wulfenite (PbMoO4) [I41/a] by PBEsol -> coefficient of linear expansion at room temperature averaged over the three principal axes 15.84 ×10⁻⁶ K⁻¹, Grüneisen coefficient at a temperature of 300 K 1.580, constant-pressure heat capacity (Cp) at room temperature 120.72 J/(mol K), absolute entropy at 298.15 K 159.30 J/(mol K); vs observed: linear thermal expansion coefficient 18.7 10⁻⁶/K (powder, 298 to 1173 K, high-temperature X-ray diffraction), Grüneisen parameter 1.393 (298 K, Hill average from single-crystal elastic constants, ultrasonic pulse), heat capacity 119.7 J/(mol K) (298.15 K, evaluated compilation), standard entropy 166 J/(mol K) (tetragonal)